Computed values

strontium lanthanum tantalum oxide SrLaTaO5 (#36) | HSE | calculated direct band gap: 4.57 eV
silver indium gallium telluride Ag2InGaTe4 (#82) | GGA-PBEsol | density ρ: 6.021 g/cm3 | mean nearest-neighbor separation: 2.688 Å | cell parameter a: 6.346 Å | c-axis length: 12.47 Å | In–neighbour distance averaged over the 4 closest atoms: 2.807 Å | Ga–neighbour distance averaged over the 4 closest atoms: 2.642 Å
VWC (Pmn21) | PET-OMAD-S (machine-learned potential) | lowest optical-branch frequency at the BZ center (negative for an imaginary mode): 122.6 cm⁻¹
orthorhombic SiS2 (Ibam), +2.4% uniaxial strain along [100] | MACE-MPA-0+D3(BJ) (machine-learned potential) | volume: 24.4 Å³/atom [experimental value: unstrained SiS2 (Ibam): volume = 24.96 Å³/atom (diffraction)]
ScBe5C3F (#160) | GGA-PBEsol | formation energy: -0.75 eV atom⁻¹
potassium barium zinc arsenide KBaZn2As2 (#194) | r²SCAN | formation energy: -0.71 eV atom⁻¹
HfTiVN3 (P3m1), +1.6% biaxial strain in the (10-10) plane, other dimensions held | r²SCAN | density of states within about 0.2 eV of the Fermi energy: 0.499 states/eV per atom | average in-plane stress (tensile positive): 10.07 GPa
Li2CuAl intermetallic (#166) | r2SCAN+rVV10 | volume: 13.7 Å³/atom
lithium magnesium germanide Li2MgGe3 (#10) | r²SCAN | net spin moment: 0.00 μB per atom
La2SF4 (#166) | r²SCAN | density ρ: 5.65 g/cm3 | energy above the convex hull of competing phases: 0 meV per atom | cohesive energy: 6.11 eV atom⁻¹
CsZnBr3 (R3m) | r²SCAN | formation energy: -1.44 eV atom⁻¹
α-BeO | GGA-PBEsol | Debye temperature Θ_D from the average sound velocity: 1237 K [experimental value: Debye temperature = 1200 K (calorimetric, from low-temperature specific heat)]
Mo3Ni intermetallic (#221) | SCAN | density of states within about 0.2 eV of the Fermi energy: 0.766 states/eV per atom | average Fermi velocity: 5.448 10⁵ m/s
LiNiAl2 (Fm-3m) | GGA-PBEsol | bulk resistivity at room temperature: 4.9 μΩ·cm
α-Zr2N2S | GGA-PBEsol | lowest optical-branch frequency at the BZ center (negative for an imaginary mode): 161.6 cm⁻¹ | average lattice thermal conductivity at room temperature: 15.60 W/m-K | lattice thermal conductivity perpendicular to the c axis at room temperature: 18.65 W/m-K | c-axis lattice thermal conductivity at room temperature: 9.495 W/m-K | mean κ_lat of the monoisotopic crystal at room temperature: 16.42 W/m-K
LiLaVO4 (P4/nmm), (100) surface, 5.7 Å film | GGA-PBE | E_surf: 0.80 J/m²
Rb3Pb3BiO6 (R3) | HSE06 with spin-orbit coupling | VBM Rashba splitting coefficient calculated with HSE06: 0.16 eV Å | HSE06 overall share of conduction-band-edge spins along a single axis: 50 % | HSE06+SOC band gap indirectness (E_dir − E_g): 0.00 eV | overall single-axis fraction of the VBM spin texture (HSE06): 43 % | valley splitting at the valence band maximum (HSE06): 0.000 meV
Li3Pt2Bi2 intermetallic (#31) | r2SCAN+rVV10, from the optical spectrum | plasma frequency of the Drude term: 4.85 eV
Si7P6S2 (P2/m) | r²SCAN | area-averaged γ of the equilibrium crystal shape (ECS): 0.44 J/m² | surface area fraction of the dominant form on the equilibrium crystal shape: 37 % | flatness of the crystal's equilibrium form: 1.37 | Wulff shape elongation: 2.2 | sphericity (Wulff construction): 0.80 | formation energy of a 5 nm nanoparticle: -0.145 eV atom⁻¹
Hg3Te2O4F4 (#2) | HSE | static ε_r: 6.5
lead hafnium oxide PbHf2O5 (#12) | r²SCAN | density ρ: 9.55 g/cm3 | cohesive energy: 6.81 eV atom⁻¹
gallium niobium telluride GaNbTe (#139) | r²SCAN | formation energy: -0.33 eV atom⁻¹
sodium nitride NaN3 (#166) | PBEsol+D3(BJ) | hole effective mass (harmonic mean over directions): 2.173 m_0
chromium vanadium selenide Cr2V3Se6 (#149) | r²SCAN | density ρ: 5.78 g/cm3 | cohesive energy: 4.24 eV atom⁻¹
tungsten rhenium cobalt boride WReCo2B2 (#31) | r²SCAN | net spin moment: 0.00 μB per atom
Pd2AuTe3Se3 (R3) | r2SCAN+rVV10 | ⟨σ_abs⟩/V over the 700–1350 nm band for a small sphere in H₂O: 2.4 μm² per μm³ | ⟨σ_abs⟩/V over the 400–700 nm band for a small sphere in H₂O: 12.8 μm² per μm³
beta-Ni(OH)2 | r²SCAN | density ρ: 4.01 g/cm3 | energy above the convex hull of competing phases: -3 meV per atom | cohesive energy: 4.10 eV atom⁻¹ [experimental value: density = 3.97 g/cm³ (β)]
barium nitride Ba3N2 (#167) | r²SCAN | density ρ: 5.52 g/cm3 | cohesive energy: 3.64 eV atom⁻¹ [experimental value: Ba3N2 (phase not stated): density = 4.783 g/cm³ (298 K)]
sodium palladium carbide Na2PdC2 (#164) | HSEsol | calculated direct band gap: 1.68 eV | density ρ: 3.30 g/cm3 | energy above the convex hull of competing phases: 83 meV per atom [experimental value: smallest direct gap = 2.09 eV (powder, diffuse reflectance)]
potassium lithium zirconium telluride K2Li2ZrTe4 (#12) | r²SCAN | electronic dielectric constant: 7.47 | lowest optic-mode frequency ω_opt,min: 55 cm⁻¹ | highest Γ-point phonon frequency including LO–TO splitting: 365 cm⁻¹ | greatest of the three principal refractive indices: 3.11 | largest principal value of Z*(Zr): 8.65 e
BaGaSn intermetallic (#194) | r²SCAN | volume: 31.9 Å³/atom
AgUCl4 (P3) | r2SCAN+rVV10 | max. atomic moment: 2.74 Bohr magnetons | μ_0M: 0.09 T | E(lowest non-FM order) − E(FM): -3 meV per magnetic atom